DFT results

Q: What does DFT (r2SCAN) give for Hf2IrSi2 in P4/mbm (remark: metallic, and in good metals electrons carry most of the heat)?
A: The B/G ratio is 1.64, the P-wave velocity V_P is 5.37 km/s, the S-wave velocity V_S is 3.12 km/s, the mean sound velocity v_m is 3.46 km/s, the Debye temperature (Θ_D) is 407 K and the minimal lattice thermal conductivity (k_min) is 1.0 W m-1 K-1.

Task: estimate the DFT (r2SCAN) result for tetragonal Ag2Sn2Sr in I4/mmm, No. 139 (remark: metallic, and in good metals electrons carry most of the heat).
Answer: B/G ratio 3.78, P-wave velocity V_P 3.28 km/s and minimal lattice thermal conductivity (k_min) 0.39 W m-1 K-1

Task: estimate the r²SCAN+rVV10 result for BaCaTe2 in R-3m.
Answer: B/G ratio 1.69, P-wave velocity V_P 3.69 km/s, S-wave velocity V_S 2.12 km/s, mean sound velocity v_m 2.36 km/s, Debye temperature (Θ_D) 210 K and minimal lattice thermal conductivity (k_min) 0.40 W m-1 K-1

Task: estimate the DFT (r2SCAN) result for monoclinic Ge2O6Sn in C2/c, No. 15.
Answer: B/G ratio 1.54, P-wave velocity V_P 5.38 km/s, S-wave velocity V_S 3.18 km/s, mean sound velocity v_m 3.52 km/s, Debye temperature (Θ_D) 442 K and minimal lattice thermal conductivity (k_min) 1.2 W m-1 K-1

Task: estimate the DFT (r2SCAN) result for tetragonal Al2V in I4_1/amd, No. 141 (remark: metallic, and in good metals electrons carry most of the heat).
Answer: B/G ratio 1.50, P-wave velocity V_P 7.95 km/s, S-wave velocity V_S 4.72 km/s, mean sound velocity v_m 5.22 km/s, Debye temperature (Θ_D) 640 K and minimal lattice thermal conductivity (k_min) 1.6 W m-1 K-1

Q: What does DFT (r2SCAN) give for cubic AsCu3S4 in P-43m, No. 215?
A: The B/G ratio is 2.58, the P-wave velocity V_P is 5.21 km/s, the S-wave velocity V_S is 2.63 km/s, the mean sound velocity v_m is 2.95 km/s, the Debye temperature (Θ_D) is 334 K and the minimal lattice thermal conductivity (k_min) is 0.84 W m-1 K-1.
In experiments on AsCu3S4 (phase not stated), the longitudinal speed of sound is 5.5 km/s (298 K, ultrasound) and the transverse speed of sound is 3.3 km/s (298 K, ultrasound).

Q: What does DFT (r2SCAN) give for orthorhombic Ge4Hf2Ni4Ti in Immm, No. 71 (remark: metallic, and in good metals electrons carry most of the heat)?
A: The B/G ratio is 1.80, the P-wave velocity V_P is 5.52 km/s, the S-wave velocity V_S is 3.11 km/s, the mean sound velocity v_m is 3.46 km/s, the Debye temperature (Θ_D) is 424 K and the minimal lattice thermal conductivity (k_min) is 1.1 W m-1 K-1.

Task: estimate the r²SCAN+rVV10 result for monoclinic Ag2BiSnTe4 in P2/m, No. 10 (remark: metallic, and in good metals electrons carry most of the heat).
Answer: B/G ratio 2.42, P-wave velocity V_P 3.39 km/s, S-wave velocity V_S 1.75 km/s, mean sound velocity v_m 1.96 km/s, Debye temperature (Θ_D) 192 K and minimal lattice thermal conductivity (k_min) 0.41 W m-1 K-1

Task: estimate the DFT (r2SCAN) result for In4Sn3O12 in P1.
Answer: B/G ratio 2.67, P-wave velocity V_P 6.16 km/s, S-wave velocity V_S 3.08 km/s, mean sound velocity v_m 3.45 km/s, Debye temperature (Θ_D) 447 K and minimal lattice thermal conductivity (k_min) 1.3 W m-1 K-1

Q: What does DFT (r2SCAN) give for tetragonal Ag2Si2Tb in I4/mmm, No. 139 (remark: metallic, and in good metals electrons carry most of the heat)?
A: The B/G ratio is 1.79, the P-wave velocity V_P is 4.90 km/s, the S-wave velocity V_S is 2.77 km/s, the mean sound velocity v_m is 3.08 km/s, the Debye temperature (Θ_D) is 348 K and the minimal lattice thermal conductivity (k_min) is 0.84 W m-1 K-1.

Q: What does r²SCAN+rVV10 give for MgAsSe3 in R-3?
A: The B/G ratio is 1.54, the P-wave velocity V_P is 3.41 km/s, the S-wave velocity V_S is 2.01 km/s, the mean sound velocity v_m is 2.22 km/s, the Debye temperature (Θ_D) is 227 K and the minimal lattice thermal conductivity (k_min) is 0.48 W m-1 K-1.

Task: estimate the r²SCAN+rVV10 result for Na3SbTe3 in P213.
Answer: B/G ratio 1.90, P-wave velocity V_P 2.67 km/s, S-wave velocity V_S 1.49 km/s, mean sound velocity v_m 1.65 km/s, Debye temperature (Θ_D) 157 K and minimal lattice thermal conductivity (k_min) 0.32 W m-1 K-1

Q: What does DFT (r2SCAN) give for trigonal Al2CuNi3Zr2 in P3m1, No. 156 (remark: metallic, and in good metals electrons carry most of the heat)?
A: The B/G ratio is 2.05, the P-wave velocity V_P is 6.15 km/s, the S-wave velocity V_S is 3.34 km/s, the mean sound velocity v_m is 3.73 km/s, the Debye temperature (Θ_D) is 453 K and the minimal lattice thermal conductivity (k_min) is 1.2 W m-1 K-1.

Task: estimate the r²SCAN+rVV10 result for trigonal Mn2Sb2Sr in P-3m1, No. 164.
Answer: B/G ratio 1.69, P-wave velocity V_P 3.97 km/s, S-wave velocity V_S 2.28 km/s, mean sound velocity v_m 2.53 km/s, Debye temperature (Θ_D) 249 K and minimal lattice thermal conductivity (k_min) 0.52 W m-1 K-1
In the lab, Mn2Sb2Sr (P-3m1) shows a Debye temperature of 242.5 K (trigonal CaAl2Si2-type, calorimetric, heat capacity).

Task: estimate the DFT (r2SCAN) result for trigonal CHf6 in P-31m, No. 162 (remark: metallic, and in good metals electrons carry most of the heat).
Answer: B/G ratio 1.64, P-wave velocity V_P 4.20 km/s, S-wave velocity V_S 2.44 km/s, mean sound velocity v_m 2.71 km/s, Debye temperature (Θ_D) 296 K and minimal lattice thermal conductivity (k_min) 0.68 W m-1 K-1

Q: What does r²SCAN+rVV10 give for orthorhombic BiLa2Sn in Cmcm, No. 63 (remark: metallic, and in good metals electrons carry most of the heat)?
A: The B/G ratio is 1.98, the P-wave velocity V_P is 3.56 km/s, the S-wave velocity V_S is 1.95 km/s, the mean sound velocity v_m is 2.18 km/s, the Debye temperature (Θ_D) is 200 K and the minimal lattice thermal conductivity (k_min) is 0.39 W m-1 K-1.

Task: estimate the DFT (r2SCAN) result for cubic AlCoMnTa in F-43m, No. 216.
Answer: B/G ratio 1.57, P-wave velocity V_P 6.37 km/s, S-wave velocity V_S 3.74 km/s, mean sound velocity v_m 4.15 km/s, Debye temperature (Θ_D) 527 K and minimal lattice thermal conductivity (k_min) 1.4 W m-1 K-1

Task: estimate the DFT (r2SCAN) result for orthorhombic ErGeNi in Pnma, No. 62 (remark: metallic, and in good metals electrons carry most of the heat).
Answer: B/G ratio 1.79, P-wave velocity V_P 4.64 km/s, S-wave velocity V_S 2.63 km/s, mean sound velocity v_m 2.92 km/s, Debye temperature (Θ_D) 338 K and minimal lattice thermal conductivity (k_min) 0.83 W m-1 K-1

Q: What does DFT (r2SCAN) give for V5Si3 in I4/mcm (remark: metallic, and in good metals electrons carry most of the heat)?
A: The B/G ratio is 1.50, the P-wave velocity V_P is 8.41 km/s, the S-wave velocity V_S is 4.99 km/s, the mean sound velocity v_m is 5.53 km/s, the Debye temperature (Θ_D) is 700 K and the minimal lattice thermal conductivity (k_min) is 1.9 W m-1 K-1.
In experiments on it, the longitudinal speed of sound is 7.818 km/s (ultrasonic) and the transverse speed of sound is 4.38 km/s (ultrasonic). In experiments on V5Si3 (I4/mcm), the Debye temperature is 345 K (film, Bloch-Grüneisen fit with parallel resistor, resistivity fit).

Task: estimate the DFT (r2SCAN) result for orthorhombic BIr2Zn in Cmcm, No. 63 (remark: metallic, and in good metals electrons carry most of the heat).
Answer: B/G ratio 2.63, P-wave velocity V_P 4.89 km/s, S-wave velocity V_S 2.46 km/s, mean sound velocity v_m 2.75 km/s, Debye temperature (Θ_D) 356 K and minimal lattice thermal conductivity (k_min) 1.0 W m-1 K-1

Task: estimate the DFT (r2SCAN) result for Ti9In2Ga in P4/mmm (remark: metallic, and in good metals electrons carry most of the heat).
Answer: B/G ratio 2.96, P-wave velocity V_P 5.13 km/s, S-wave velocity V_S 2.47 km/s, mean sound velocity v_m 2.78 km/s, Debye temperature (Θ_D) 316 K and minimal lattice thermal conductivity (k_min) 0.81 W m-1 K-1

Q: What does DFT (r2SCAN) give for orthorhombic AlCdF6Na in Pnma, No. 62?
A: The B/G ratio is 2.29, the P-wave velocity V_P is 5.01 km/s, the S-wave velocity V_S is 2.63 km/s, the mean sound velocity v_m is 2.94 km/s, the Debye temperature (Θ_D) is 378 K and the minimal lattice thermal conductivity (k_min) is 1.1 W m-1 K-1.

Q: What does DFT (r2SCAN) give for orthorhombic Mg3Zr13 in Amm2, No. 38 (remark: metallic, and in good metals electrons carry most of the heat)?
A: The B/G ratio is 2.28, the P-wave velocity V_P is 4.75 km/s, the S-wave velocity V_S is 2.50 km/s, the mean sound velocity v_m is 2.80 km/s, the Debye temperature (Θ_D) is 292 K and the minimal lattice thermal conductivity (k_min) is 0.67 W m-1 K-1.

Q: What does r²SCAN+rVV10 give for rhombohedral Bi2LaY in R-3m, No. 166 (remark: metallic, and in good metals electrons carry most of the heat)?
A: The B/G ratio is 1.71, the P-wave velocity V_P is 3.55 km/s, the S-wave velocity V_S is 2.04 km/s, the mean sound velocity v_m is 2.26 km/s, the Debye temperature (Θ_D) is 209 K and the minimal lattice thermal conductivity (k_min) is 0.41 W m-1 K-1.

Task: estimate the r²SCAN+rVV10 result for SrPS4 in P-1.
Answer: B/G ratio 2.80, P-wave velocity V_P 3.79 km/s, S-wave velocity V_S 1.86 km/s, mean sound velocity v_m 2.09 km/s, Debye temperature (Θ_D) 214 K and minimal lattice thermal conductivity (k_min) 0.49 W m-1 K-1

Q: What does DFT (r2SCAN) give for monoclinic CaGe3Se4 in Pm, No. 6?
A: The B/G ratio is 1.86, the P-wave velocity V_P is 3.62 km/s, the S-wave velocity V_S is 2.03 km/s, the mean sound velocity v_m is 2.26 km/s, the Debye temperature (Θ_D) is 230 K and the minimal lattice thermal conductivity (k_min) is 0.50 W m-1 K-1.

Q: What does DFT (r2SCAN) give for BaLa2Cu6 in P6/mmm (remark: metallic, and in good metals electrons carry most of the heat)?
A: The B/G ratio is 3.71, the P-wave velocity V_P is 3.48 km/s, the S-wave velocity V_S is 1.55 km/s, the mean sound velocity v_m is 1.75 km/s, the Debye temperature (Θ_D) is 187 K and the minimal lattice thermal conductivity (k_min) is 0.47 W m-1 K-1.

Q: What does DFT (r2SCAN) give for rhombohedral BO3Rh in R-3c, No. 167?
A: The B/G ratio is 1.95, the P-wave velocity V_P is 8.08 km/s, the S-wave velocity V_S is 4.46 km/s, the mean sound velocity v_m is 4.97 km/s, the Debye temperature (Θ_D) is 711 K and the minimal lattice thermal conductivity (k_min) is 2.2 W m-1 K-1.

Task: estimate the r²SCAN+rVV10 result for rhombohedral P2S6Sc in R3, No. 146 (remark: metallic, and in good metals electrons carry most of the heat).
Answer: B/G ratio 2.13, P-wave velocity V_P 3.84 km/s, S-wave velocity V_S 2.07 km/s, mean sound velocity v_m 2.31 km/s, Debye temperature (Θ_D) 243 K and minimal lattice thermal conductivity (k_min) 0.55 W m-1 K-1

Task: estimate the DFT (r2SCAN) result for cubic Ca2O7Pt2 in Fd-3m, No. 227 (remark: metallic, and in good metals electrons carry most of the heat).
Answer: B/G ratio 2.23, P-wave velocity V_P 5.99 km/s, S-wave velocity V_S 3.17 km/s, mean sound velocity v_m 3.54 km/s, Debye temperature (Θ_D) 459 K and minimal lattice thermal conductivity (k_min) 1.3 W m-1 K-1

Task: estimate the DFT (r2SCAN) result for CrGeON in Pmc21.
Answer: B/G ratio 0.93, P-wave velocity V_P 4.63 km/s, S-wave velocity V_S 3.08 km/s, mean sound velocity v_m 3.37 km/s, Debye temperature (Θ_D) 420 K and minimal lattice thermal conductivity (k_min) 1.1 W m-1 K-1

Q: What does DFT (r2SCAN) give for orthorhombic MgMn3Rh4 in Pmmm, No. 47 (remark: metallic, and in good metals electrons carry most of the heat)?
A: The B/G ratio is 1.97, the P-wave velocity V_P is 5.56 km/s, the S-wave velocity V_S is 3.06 km/s, the mean sound velocity v_m is 3.41 km/s, the Debye temperature (Θ_D) is 420 K and the minimal lattice thermal conductivity (k_min) is 1.1 W m-1 K-1.